Calculated properties

C16H12Ag2N8 (P-1) was studied in r2SCAN+rVV10, where its mean Bader effective charge QB of Ag equals 0.71 e, its mean Bader effective charge QB of C equals 0.53 e, its mean Bader effective charge QB of N equals -1.32 e and its mean Bader effective charge QB of H equals 0.05 e.
RbK2LiCl4 (Cmcm) was studied in r2SCAN+rVV10, where its modulus of the potassium nuclear quadrupole coupling e²Qq/h equals 0.984 MHz, its max. NQR freq. (K) equals 0.518 MHz, its Vzz(Li) equals -0.027 ×10²¹ V/m², its asymmetry parameter of the electric field gradient at Li equals 0.02, its modulus of the lithium nuclear quadrupole coupling e²Qq/h equals 0.026 MHz and its max. NQR freq. (Li) equals 0.013 MHz.
C15H16Cl2N2Pd (P-1) was studied in r2SCAN+rVV10, where its energy separation ΔE to the next valence band equals 0.01 eV.
Within DFT (r2SCAN), RbPb2F5 (Immm, #71) is found to have a minimum Pb–F interatomic distance of 2.29 Å and a minimum Rb–F interatomic distance of 3.06 Å.
Within r2SCAN+rVV10, CrSbS4 (C2/m, #12) is found to have a Vzz(Cr) of 1.25 ×10²¹ V/m², an asymmetry parameter of the electric field gradient at Cr of 0.05, a modulus of the chromium nuclear quadrupole coupling e²Qq/h of 4.53 MHz, a max. NQR freq. (Cr) of 2.26 MHz, a Vzz(Sb) of -7.36 ×10²¹ V/m² and an asymmetry parameter of the electric field gradient at Sb of 0.22.
Y3Ga3Ir2O12 (Ia-3d) was studied in DFT (r2SCAN), where its formation energy equals -2.42 eV/atom.
Within DFT (r2SCAN), La2TmInO6 (P21/c, #14) (remark: 4f levels left out) is found to have an E_above_hull of 0.0 meV per atom and a theoretical density of 7.59 g cm⁻³.
Tl4NpO5 (I4/m, #87) was studied in r2SCAN+U, where its mean Bader effective charge QB of Tl equals 0.70 e, its mean Bader effective charge QB of Np equals 2.79 e and its mean Bader effective charge QB of O equals -1.12 e.
Within mBJ, Cu3TaSSe3 (R3m) is found to have a conduction-band effective mass of 1.22 m_0.
Within DFT (r2SCAN), CsKIBr (R3m, #160) is found to have a r2SCAN-calculated gap in the absence of spin-orbit effects of 4.47 eV.
VInSbF6 (P3, #143) (+1% biaxial strain in the (0001) plane) was studied in r2SCAN+rVV10, where its net magnetization equals 0.33 μ_B/atom.
MgMn6Ge6 (Immm) was studied in DFT (r2SCAN), where its Mn 3d electron count per atom (filled states) equals 5.8, its band center ε_3d − EF of occupied Mn states equals -2.69 eV, its Ge 4s electron count per atom (filled states) equals 1.5, its band center ε_4s − EF of occupied Ge states equals -9.07 eV, its Ge 4p electron count per atom (filled states) equals 3.1 and its band center ε_4p − EF of occupied Ge states equals -3.68 eV.
NiMnTi2O6 (R3, #146) was studied in r2SCAN+U and HSE06, where its maximum squared thickness-shear coupling factor equals 0.5 %, its max. e31,f (clamped film) equals 0.38 C/m² and its largest piezoelectric energy harvesting (PEH) figure of merit equals 0.74 GPa.
Within HSE06+D3, a two-dimensional structure of ZrSSe (P2/m, #10) (2 layers) is found to have an energy of cleavage of 0.26 J/m².
Within r2SCAN+rVV10, RaPb2P2 (R-3m, #166) is found to have a conduction-band effective mass of 0.17 m_0.
Measurements on HfSi2 (Cmcm) find a volume of 16.23 Å³/atom (diffraction). Within PET-OMAD-S (machine-learned potential), HfSi2 (P6222, #180) is found to have a cell volume per atom of 15.8 A^3/atom.
Within DFT (r2SCAN), Au2Sn3 (C2/m, #12) is found to have a mean Bader effective charge QB of Au of -0.93 e and a mean Bader effective charge QB of Sn of 0.62 e.
Within DFT (r2SCAN), Cs2CdV2O6Cl2 (Cm, #8) is found to have a C44 of 16.0 GPa, a C55 of 12.8 GPa, a C66 of 18.5 GPa, a C15 of 3.7 GPa, a C25 of -2.5 GPa and a C35 of 0.6 GPa.
TcAlGe (I4/mmm, #139) was studied in DFT (r2SCAN), where its shear modulus G equals 36 GPa and its Young modulus equals 100 GPa.
Within DFT (r2SCAN), monoclinic NiP2 is found to have an average longitudinal optical (LO) phonon energy of 36 meV.
Within DFT (r2SCAN), La5Y3O12 (I212121, #24) is found to have a C11 of 180 GPa, a C12 of 98.0 GPa, a C13 of 100 GPa, a C22 of 177 GPa, a C23 of 98.7 GPa and a C33 of 184 GPa.
amorphous SiYLaOx (Si:Y:La = 69:23:8) was studied in DFT (r2SCAN) (remark: a learned potential made the glass), where its per-atom formation energy equals -3.171 eV/atom.
Within r2SCAN+U+rVV10, Tl2Ni(H2P2O7)2·2H2O (P-1, #2) is found to have an average volume of thallium atoms by Bader partitioning of 29.1 Å3, an average volume of nickel atoms by Bader partitioning of 8.7 Å3, an average volume of hydrogen atoms by Bader partitioning of 1.4 Å3, an average volume of phosphorus atoms by Bader partitioning of 2.9 Å3 and an average volume of oxygen atoms by Bader partitioning of 16.0 Å3.
K vacancy in RbKS (Pnma) (in the growth that favours it most) was studied in r2SCAN+rVV10 with HSE06 band edges (remark: further charges may be stable), where its E_form (EF at midgap) equals 0.23 eV.
K2TiBr2Cl4 (I4/mmm, #139) was studied in hybrid DFT (HSE06), where its calculated Eg (direct) equals 2.97 eV, its calculated band gap including spin-orbit coupling equals 2.84 eV and its calculated smallest same-k valence-to-conduction gap with SOC equals 2.84 eV.
YScB12 (P4/mmm, #123) was studied in DFT (r2SCAN), where its wavelength of the dip in R(λ) equals 660 nm and its reflectivity at the dip equals 12 %.
Within DFT (r2SCAN), La2Pd3GaAs4 (P-4m2, #115) is found to have a modulus of the gallium nuclear quadrupole coupling e²Qq/h of 27.2 MHz and a max. NQR freq. (Ga) of 13.6 MHz.
Within r2SCAN+rVV10, Ba2IrS (P21/m, #11) is found to have a product of resistivity and electron mean free path along the least favourable axis of 715 ×10⁻¹⁶ Ω m².
Within r2SCAN with HSE06 band edges, P_i in α-Si3N4 (in the growth that favours it most) (remark: further charges may be stable) is found to have a charge-state +3 formation energy (EF at the VB maximum) of 0.19 eV, a charge-state +2 formation energy (EF at the VB maximum) of 0.85 eV, a charge-state +1 formation energy (EF at the VB maximum) of 2.83 eV, a charge-state 0 formation energy (EF at the VB maximum) of 5.36 eV, a charge-state -1 formation energy (EF at the VB maximum) of 8.86 eV and a charge-state -2 formation energy (EF at the VB maximum) of 13.79 eV.
Mg vacancy in LaMg2NbN4 (Pmn21) (in the growth that favours it most) was studied in r2SCAN with HSE06 band edges, where its charge-state +3 formation energy (EF at the VB maximum) equals 2.12 eV, its charge-state 0 formation energy (EF at the VB maximum) equals 5.06 eV and its charge-state -2 formation energy (EF at the VB maximum) equals 6.83 eV.
Within r2SCAN+rVV10, Rb2PdI3F (Amm2, #38) is found to have a formation energy of -1.39 eV/atom.
Within DFT (r2SCAN), Sc3PdO (Cmcm, #63) is found to have a cell volume per atom of 16.5 A^3/atom.